{"formula": "luzonite-type AlGa3As4", "xc": "r2SCAN meta-GGA", "remark": "signs depend on the cell's orientation", "r41^el [pm/V]": -2.77}
{"formula": "PbNiPdO4", "sg": "Imma", "xc": "HSE06 hybrid DFT", "calculated Eg (direct) [eV]": 0.90, "bandgap calculated with spin–orbit coupling (SOC) [eV]": 0.85}
{"formula": "Pd7Se4(010) on TeO2(100)", "xc": "r2SCAN+rVV10", "closest atomic contact across the interface [Å]": 2.16}
{"formula": "LuHo2N3", "sg": "P-3m1, #164", "xc": "r2SCAN meta-GGA", "remark": "4f levels left out", "energy above the hull (EAH) [meV/atom]": 4, "calculated density [g/cm^3]": 10.85}
{"formula": "PdRhLa2Ge4", "sg": "Amm2, #38", "xc": "r2SCAN meta-GGA", "elastic stiffness C11 [GPa]": 150, "elastic stiffness C12 [GPa]": 68.0, "elastic stiffness C13 [GPa]": 93.7, "elastic stiffness C22 [GPa]": 144, "elastic stiffness C23 [GPa]": 68.9, "elastic stiffness C33 [GPa]": 163}
{"formula": "PaMn2Tl3Se6", "sg": "C2/m, #12", "xc": "r2SCAN+rVV10", "nearest-neighbour Mn–Se distance [Å]": 2.73, "nearest-neighbour Pa–Se distance [Å]": 2.77, "nearest-neighbour Tl–Se distance [Å]": 3.24}
{"formula": "SrMgSn(PO4)2", "sg": "P-1", "case": "at 300 K", "xc": "r2SCAN meta-GGA", "cubic force at classical thermal amplitudes (% of harmonic)": 14, "percentage share of four-phonon interactions in the scattering of heat-conducting phonons": 19, "percentage of κ_lat carried by phonon coherences": 29}
{"formula": "SnBa", "sg": "Cmcm, #63", "case": "Ba_Sn–Sn_Ba double antisite, charge: 0", "xc": "r2SCAN meta-GGA", "ΔE for site exchange of a nearby atom pair [eV]": 3.56}
{"formula": "amorphous HfO2-Al2O3 (molar ratio 85.1:14.9)", "xc": "r2SCAN+rVV10", "remark": "a learned potential made the glass", "mass density (ρ) [g/cm^3]": 8.257, "E [GPa]": 152.059, "average cation coordination number": 6.033, "average bond distance [Å]": 2.053, "formation energy [eV/atom]": -3.601}
{"formula": "Ru11HIO47", "sg": "P1, #1", "xc": "HSE06 hybrid DFT", "calculated band gap Eg [eV]": 2.2}
{"formula": "C10H10O4S2", "sg": "P-1, #2", "case": "at 6 gigapascals", "measured": "C10H10O4S2 (P-1): a = 5.563, b = 6.931, c = 7.617 Å (single crystal, 296 K, single-crystal X-ray diffraction, on the paper's own axes)", "xc": "HSE06+D3", "lattice parameter a [Å]": 4.963, "unit-cell edge length b [Å]": 6.447, "unit cell dimension c [Å]": 6.908, "calculated density [g/cm^3]": 2.041, "average nearest-neighbour interatomic distance [Å]": 1.170, "distance from hydrogen to the closest atom in its first coordination shell [Å]": 1.025}
{"formula": "F-43m GaSb(111)A on P63/mmc MoSe2(0001)", "xc": "r2SCAN+rVV10", "interfacial work of separation [J m⁻²]": 0.336, "closest atomic contact across the interface [Å]": 3.35, "interface dipole Δ [eV]": -0.0465}